Computed values

We ran r2SCAN+rVV10 on zinc-blende SnGe and found that its volume per atom is 28.4 A^3/atom.
When LiBO2 [I-42d] is calculated with GGA-PBEsol, the volume per atom is 7.1 A^3/atom. Experimentally, LiBO2 (P21/c) has a volume of 9.26 Å³/atom (diffraction).
We ran GGA-PBEsol on trigonal Cu6Hf2ZrAs6 [P-31m, No. 162] and found that its volume per atom is 16.7 A^3/atom.
We ran LDA on CdAl4P4Te [R3m] (+1% uniaxial strain along [11-20]) and found that its volume per atom is 22.2 A^3/atom.
When BaIr2P2 [I4/mmm] is calculated with r²SCAN, the volume per atom is 20.0 A^3/atom. Experimentally, it has a volume of 19.58 Å³/atom (diffraction).
When tetragonal K4CuMg3F12 [I4/mmm, No. 139] is calculated with r2SCAN+U, the volume per atom is 12.8 A^3/atom.
When stannite Cu2HgGeS4 [I-42m] (+1% biaxial strain in the (110) plane) is calculated with GGA-PBEsol, the volume per atom is 19.7 A^3/atom. In experiments on unstrained Cu2HgGeS4 (I-42m), the volume is 19.84 Å³/atom (diffraction).
We ran r²SCAN on tetragonal Sr2MgNi3As4 [P-4m2, No. 115] and found that its volume per atom is 18.4 A^3/atom.
When tetragonal NiAuAgIn [I-4m2, No. 119] is calculated with r²SCAN, the volume per atom is 16.3 A^3/atom.
We ran MACE-MPA-0 (machine-learned potential) on monoclinic SnSi3Se8 [C2, No. 5] and found that its volume per atom is 28.9 A^3/atom.
When TaTiCo3Cu [R3m] (+1.6% uniaxial strain along [0001]) is calculated with MACE-MPA-0 (machine-learned potential), the volume per atom is 12.9 A^3/atom.
When orthorhombic YTh3N5 [Cmcm, No. 63] is calculated with GGA-PBEsol, the volume per atom is 16.2 A^3/atom.
We ran r²SCAN on monoclinic TlCr5Se8 [C2/m, No. 12] and found that its volume per atom is 21.7 A^3/atom. In the lab, it shows a volume of 20.76 Å³/atom (diffraction).
We ran r²SCAN on rhombohedral TaMo6 [R-3, No. 148] and found that its volume per atom is 15.9 A^3/atom.
We ran r²SCAN on monoclinic Ba3Sr4Au2 [C2/m, No. 12] and found that its volume per atom is 52.0 A^3/atom.
We ran LDA on stannite-type Ag2ZnGeS4 and found that its volume per atom is 20.2 A^3/atom.